First-principles data

compound; symmetry; functional; remark; result; experimental value
SrBiPtO6; P312; r²SCAN; -; "interband ε2 (3 eV) 1.4; interband ε2 (5 eV) 6.0"; -
AlScSr2O5; Ima2; r²SCAN; without LO-TO splitting; highest zone-center phonon frequency 811 cm⁻¹; -
Ti5WC4Si2; P3m1; r²SCAN; -; density of states within about 0.4 eV of the Fermi level 0.294 states/eV per atom; -
NH4VO3; Pbcm; HSE; -; "electronic permittivity 3.17; refractive index 1.78; birefringence 0.060; reflectance below the gap 0.079; electronic polarisability 8.09 Å³ per formula unit"; refractive index 1.9 (powder, at 589 nm, middle principal value, grain immersion in white light)